Simulation summary

GW (G0W0 from r2SCAN) run on Rb2BaMo2O8 in R-3m finished: computed energy band gap = 7.37 eV [observed: optical gap 4.4 eV (UV/Vis-NIR absorption edge)]
WC run on Ti2Cu3 in C2/m, constrained to the Ti2Pd3 lattice finished: computed energy band gap = 0.00 eV
HSE06 hybrid DFT run on NaHg2AlF8 in C2/m finished: computed energy band gap = 4.14 eV
r2SCAN meta-GGA run on Sc3GaN4 in Cmmm, biaxially strained by -0.5% in the (010) plane finished: computed energy band gap = 0.90 eV
HSEsol run on TaNb2Au6Pb3 in Cmmm, on the lattice of TaNb2Au6Ga3 finished: computed energy band gap = 0.00 eV
r2SCAN meta-GGA run on Sc3Zr3TaN8 in R-3m finished: computed energy band gap = 0.00 eV
GLLB-SC run on MgCN2 in P63/mmc finished: computed energy band gap = 6.22 eV
r2SCAN meta-GGA run on CaGa5Si3 in C2/m, nonmagnetic calculation finished: computed energy band gap = 0.00 eV
r2SCAN meta-GGA run on Zr4Fe7Si in Pnnm finished: computed energy band gap = 0.00 eV
LDA (VWN) run on Ta3Cu5 in Cmmm, constrained to the Ta3Co5 lattice finished: computed energy band gap = 0.00 eV
r2SCANh run on Ag2HgSnSe2S2 in C2 finished: computed energy band gap = 0.67 eV
GW (G0W0 from r2SCAN) run on MgFe(CO3)2 in P-1 finished: computed energy band gap = 4.41 eV
HSE06 hybrid DFT run on SnGe2Se6 in C2/c finished: computed energy band gap = 2.01 eV
ωB97X run on KInO2 in R-3m finished: computed energy band gap = 6.67 eV
HSE06 hybrid DFT run on Li5HF4 in C2/m finished: computed energy band gap = 7.92 eV
MVS run on WSnS3Te in Imm2, (010) slab, film thickness 8.7 Å finished: computed energy band gap = 0.38 eV
HSE06 hybrid DFT run on Ba2LuNbO6 in Fm-3m finished: computed energy band gap = 4.53 eV
HSE06 hybrid DFT run on ZrTiHf2O8 in C222, on the lattice of ZrTiGe2O8 finished: computed energy band gap = 5.04 eV
RPBE run on A-type Pr2O3 in P-3m1 (remark: 4f levels left out) finished: computed energy band gap = 3.79 eV [observed: band gap 3.8 eV (hexagonal)]
HSE06+D3(BJ) run on Hf4ZrS9Te in P3m1, +1% biaxial strain in (0001), no Poisson relaxation finished: computed energy band gap = 0.00 eV
HSE06 hybrid DFT run on CaEu2Te3 in P-3m1 finished: computed energy band gap = 1.09 eV
HSE06 hybrid DFT run on CaSb2O4 in P42/mbc finished: computed energy band gap = 3.61 eV
HSE06 hybrid DFT run on NaNb3O8 in Ibam finished: computed energy band gap = 3.79 eV
HISS run on Ti2Pb in Cmcm finished: computed energy band gap = 0.00 eV
HSE06 hybrid DFT run on La3O2N in Fddd finished: computed energy band gap = 0.00 eV
r2SCANh run on Sr2AsCl in R-3m, +3% biaxial strain in (0001), no Poisson relaxation finished: computed energy band gap = 2.19 eV
HSE06 hybrid DFT run on Hg2ZnS3 in Cmc21 finished: computed energy band gap = 1.25 eV
HSE06 hybrid DFT run on CsRbV2N4 in F-43m finished: computed energy band gap = 1.19 eV
r2SCAN+U run on Ni2WO5 in Cc finished: computed energy band gap = 2.67 eV
r2SCAN meta-GGA run on Sc2PtAu6 in C2/m finished: computed energy band gap = 0.00 eV
rVV10 run on PtCl3I in C2/m, biaxially strained by +2.4% in the (001) plane finished: computed energy band gap = 0.27 eV
RS-DDH run on MgZnS2 in R-3m finished: computed energy band gap = 3.42 eV